Calculated properties

α′-Ag3In [Pm-3m] by linear response in r2SCAN => electron-phonon coupling λ 0.36
trigonal Ba₂N [P3̄m1] by r2SCAN+rVV10 => volume 34.6 Å³/atom [experimental value: Ba2N (R-3m): volume = 35.03 Å³/atom (293 K, diffraction)]
C11H9NO2Se [P-1] by r2SCAN+rVV10 => distance to the next valence band 0.00 eV
CsHg2AlSe4 [I222] by r2SCAN+rVV10 => mean Bader charge (Cs) 0.80 e, mean Bader charge (Hg) 0.37 e, mean Bader charge (Al) 2.22 e, mean Bader charge (Se) -0.94 e
tetradymite-type Sb2SeTe2 [R-3m], S substituting for Se, 1 in 13 by HSE06+D3(BJ) => theoretical gap between filled and empty levels 0.175 eV
orthorhombic Cs₂S₃(010) covered by monoclinic Bi₂O₃(010), fit 2 by r2SCAN+rVV10 => work of separation 0.416 J/m², shortest distance across 2.84 Å, interface dipole 1.24 eV
cubic TiN(100) covered by monoclinic TaAs₂(201̄) by r2SCAN+rVV10 => work of separation 1.40 J/m², shortest distance across 2.72 Å, contact potential 2.49 eV
orthorhombic LiAlSe₂ [Pna2₁], holes by HSE06 + SOC => Seebeck coefficient at 300 K (doping 1e+18 per cm³) 501 μV/K, Seebeck coefficient at 300 K (doping 1e+19 per cm³) 309 μV/K, Seebeck coefficient at 300 K (doping 1e+20 per cm³) 154 μV/K, Seebeck coefficient at 300 K (doping 1e+21 per cm³) 54 μV/K